Computed values

## Y4Zr3O12 (P1)
DFT (r2SCAN) results
vibrational entropy (50 K): 17 J/(mol K)
vibrational entropy (100 K): 78 J/(mol K)
vibrational entropy (200 K): 230 J/(mol K)
vibrational entropy (298 K): 363 J/(mol K)
vibrational entropy (600 K): 652 J/(mol K)
vibrational entropy (1000 K): 884 J/(mol K)

## Ag2GaSbS4 (Pmn21)
DFT (r2SCAN) results
vibrational entropy (50 K): 55.2 J/(mol K)
vibrational entropy (100 K): 124.0 J/(mol K)
vibrational entropy (200 K): 228.0 J/(mol K)
vibrational entropy (298 K): 299.2 J/(mol K)
vibrational entropy (600 K): 433.6 J/(mol K)
vibrational entropy (1000 K): 533.6 J/(mol K)

## Gd6OsO12 (R-3)
DFT (r2SCAN) results
vibrational entropy (50 K): 36 J/(mol K)
vibrational entropy (100 K): 120 J/(mol K)
vibrational entropy (200 K): 293 J/(mol K)
vibrational entropy (298 K): 433 J/(mol K)
vibrational entropy (600 K): 728 J/(mol K)
vibrational entropy (1000 K): 961 J/(mol K)

## Be3Mn4Si3O12Se (P-43n)
r2SCAN+U results
vibrational entropy (50 K): 23 J/(mol K)
vibrational entropy (100 K): 90 J/(mol K)
vibrational entropy (200 K): 237 J/(mol K)
vibrational entropy (298 K): 370 J/(mol K)
vibrational entropy (600 K): 681 J/(mol K)
vibrational entropy (1000 K): 950 J/(mol K)

## Sr4Ca3MnO8 (R-3m)
r2SCAN+U results
vibrational entropy (50 K): 29 J/(mol K)
vibrational entropy (100 K): 106 J/(mol K)
vibrational entropy (200 K): 274 J/(mol K)
vibrational entropy (298 K): 403 J/(mol K)
vibrational entropy (600 K): 662 J/(mol K)
vibrational entropy (1000 K): 862 J/(mol K)

## A-type dysprosium oxide (Dy2O3)
DFT (r2SCAN) results
vibrational entropy (50 K): 10.5 J/(mol K)
vibrational entropy (100 K): 34.5 J/(mol K)
vibrational entropy (200 K): 80.0 J/(mol K)
vibrational entropy (298 K): 117.5 J/(mol K)
vibrational entropy (600 K): 195.0 J/(mol K)
vibrational entropy (1000 K): 256.5 J/(mol K)
observed: Dy2O3 (Ia-3): standard entropy 149.8 J/(mol K) (298.15 K, evaluated compilation)

## magnesite (magnesium carbonate) (MgCO3) (R-3c)
DFT (r2SCAN) results
vibrational entropy (50 K): 1.5 J/(mol K)
vibrational entropy (100 K): 10.0 J/(mol K)
vibrational entropy (200 K): 38.0 J/(mol K)
vibrational entropy (298 K): 64.0 J/(mol K)
vibrational entropy (600 K): 126.0 J/(mol K)
vibrational entropy (1000 K): 181.5 J/(mol K)
observed: standard entropy 65.7 J/(mol K) (298 K)

## MgCr5S8 (I-4m2)
DFT (r2SCAN) results
vibrational entropy (50 K): 17 J/(mol K)
vibrational entropy (100 K): 77 J/(mol K)
vibrational entropy (200 K): 221 J/(mol K)
vibrational entropy (298 K): 336 J/(mol K)
vibrational entropy (600 K): 563 J/(mol K)
vibrational entropy (1000 K): 738 J/(mol K)

## LaPdSbO6 (P312)
DFT (r2SCAN) results
vibrational entropy (50 K): 13.5 J/(mol K)
vibrational entropy (100 K): 45.9 J/(mol K)
vibrational entropy (200 K): 113.4 J/(mol K)
vibrational entropy (298 K): 173.7 J/(mol K)
vibrational entropy (600 K): 306.9 J/(mol K)
vibrational entropy (1000 K): 415.8 J/(mol K)

## Tl2Nb3Br9 (C2/m)
r2SCAN+rVV10 results
vibrational entropy (50 K): 118 J/(mol K)
vibrational entropy (100 K): 263 J/(mol K)
vibrational entropy (200 K): 466 J/(mol K)
vibrational entropy (298 K): 598 J/(mol K)
vibrational entropy (600 K): 836 J/(mol K)
vibrational entropy (1000 K): 1014 J/(mol K)

## BaS3 (barium trisulfide) (Aea2)
r2SCAN+rVV10 results
vibrational entropy (50 K): 24.0 J/(mol K)
vibrational entropy (100 K): 58.4 J/(mol K)
vibrational entropy (200 K): 109.6 J/(mol K)
vibrational entropy (298 K): 144.4 J/(mol K)
vibrational entropy (600 K): 210.8 J/(mol K)
vibrational entropy (1000 K): 260.8 J/(mol K)

## MgRuIrO6 (P-31c)
DFT (r2SCAN) results
vibrational entropy (50 K): 4.5 J/(mol K)
vibrational entropy (100 K): 24.3 J/(mol K)
vibrational entropy (200 K): 82.8 J/(mol K)
vibrational entropy (298 K): 141.3 J/(mol K)
vibrational entropy (600 K): 273.6 J/(mol K)
vibrational entropy (1000 K): 382.5 J/(mol K)

## B20 PtAl
DFT (r2SCAN) results
vibrational entropy (50 K): 6.6 J/(mol K)
vibrational entropy (100 K): 20.6 J/(mol K)
vibrational entropy (200 K): 44.8 J/(mol K)
vibrational entropy (298 K): 62.0 J/(mol K)
vibrational entropy (600 K): 95.2 J/(mol K)
vibrational entropy (1000 K): 120.2 J/(mol K)

## Fe2O3 (Ia-3)
r2SCAN+U results
vibrational entropy (50 K): 2.5 J/(mol K)
vibrational entropy (100 K): 15.0 J/(mol K)
vibrational entropy (200 K): 52.0 J/(mol K)
vibrational entropy (298 K): 86.0 J/(mol K)
vibrational entropy (600 K): 161.5 J/(mol K)
vibrational entropy (1000 K): 222.5 J/(mol K)
observed: Fe2O3 (R-3c): standard entropy 87 J/(mol K) (298 K)

## NdCrGe3 (P63/mmc)
DFT (r2SCAN) results
vibrational entropy (50 K): 19.5 J/(mol K)
vibrational entropy (100 K): 62.5 J/(mol K)
vibrational entropy (200 K): 131.0 J/(mol K)
vibrational entropy (298 K): 177.0 J/(mol K)
vibrational entropy (600 K): 262.0 J/(mol K)
vibrational entropy (1000 K): 325.0 J/(mol K)

## Na2Y2O(BO3)2 (P21/c)
DFT (r2SCAN) results
vibrational entropy (50 K): 12 J/(mol K)
vibrational entropy (100 K): 56 J/(mol K)
vibrational entropy (200 K): 156 J/(mol K)
vibrational entropy (298 K): 239 J/(mol K)
vibrational entropy (600 K): 420 J/(mol K)
vibrational entropy (1000 K): 572 J/(mol K)

## Sr4Mn3O10 (Cmce)
r2SCAN+U results
vibrational entropy (50 K): 26 J/(mol K)
vibrational entropy (100 K): 97 J/(mol K)
vibrational entropy (200 K): 240 J/(mol K)
vibrational entropy (298 K): 360 J/(mol K)
vibrational entropy (600 K): 619 J/(mol K)
vibrational entropy (1000 K): 826 J/(mol K)

## MnMoO3(SeO3)·H2O (P-1)
r2SCAN+U results
vibrational entropy (50 K): 20 J/(mol K)
vibrational entropy (100 K): 66 J/(mol K)
vibrational entropy (200 K): 154 J/(mol K)
vibrational entropy (298 K): 227 J/(mol K)
vibrational entropy (600 K): 388 J/(mol K)
vibrational entropy (1000 K): 523 J/(mol K)

## BaCuTe2O7 (Ama2)
DFT (r2SCAN) results
vibrational entropy (50 K): 20 J/(mol K)
vibrational entropy (100 K): 66 J/(mol K)
vibrational entropy (200 K): 158 J/(mol K)
vibrational entropy (298 K): 235 J/(mol K)
vibrational entropy (600 K): 402 J/(mol K)
vibrational entropy (1000 K): 535 J/(mol K)

## LaNiTeO6 (C2)
r2SCAN+U results
vibrational entropy (50 K): 13.5 J/(mol K)
vibrational entropy (100 K): 45.0 J/(mol K)
vibrational entropy (200 K): 112.5 J/(mol K)
vibrational entropy (298 K): 172.8 J/(mol K)
vibrational entropy (600 K): 306.0 J/(mol K)
vibrational entropy (1000 K): 414.9 J/(mol K)

## NaO3 (sodium ozonide) (Imm2)
DFT (r2SCAN) results
vibrational entropy (50 K): 10.0 J/(mol K)
vibrational entropy (100 K): 33.2 J/(mol K)
vibrational entropy (200 K): 73.6 J/(mol K)
vibrational entropy (298 K): 102.8 J/(mol K)
vibrational entropy (600 K): 162.0 J/(mol K)
vibrational entropy (1000 K): 210.0 J/(mol K)

## Cs2Zn3O4 (Ibam)
DFT (r2SCAN) results
vibrational entropy (50 K): 38.7 J/(mol K)
vibrational entropy (100 K): 99.0 J/(mol K)
vibrational entropy (200 K): 197.1 J/(mol K)
vibrational entropy (298 K): 270.0 J/(mol K)
vibrational entropy (600 K): 414.9 J/(mol K)
vibrational entropy (1000 K): 526.5 J/(mol K)

## CaBe2As2 (P-3m1)
DFT (r2SCAN) results
vibrational entropy (50 K): 7.0 J/(mol K)
vibrational entropy (100 K): 31.0 J/(mol K)
vibrational entropy (200 K): 81.0 J/(mol K)
vibrational entropy (298 K): 121.0 J/(mol K)
vibrational entropy (600 K): 201.0 J/(mol K)
vibrational entropy (1000 K): 263.0 J/(mol K)

## Ga2V2O7 (C2/c)
r2SCAN+U results
vibrational entropy (50 K): 14 J/(mol K)
vibrational entropy (100 K): 51 J/(mol K)
vibrational entropy (200 K): 131 J/(mol K)
vibrational entropy (298 K): 204 J/(mol K)
vibrational entropy (600 K): 364 J/(mol K)
vibrational entropy (1000 K): 496 J/(mol K)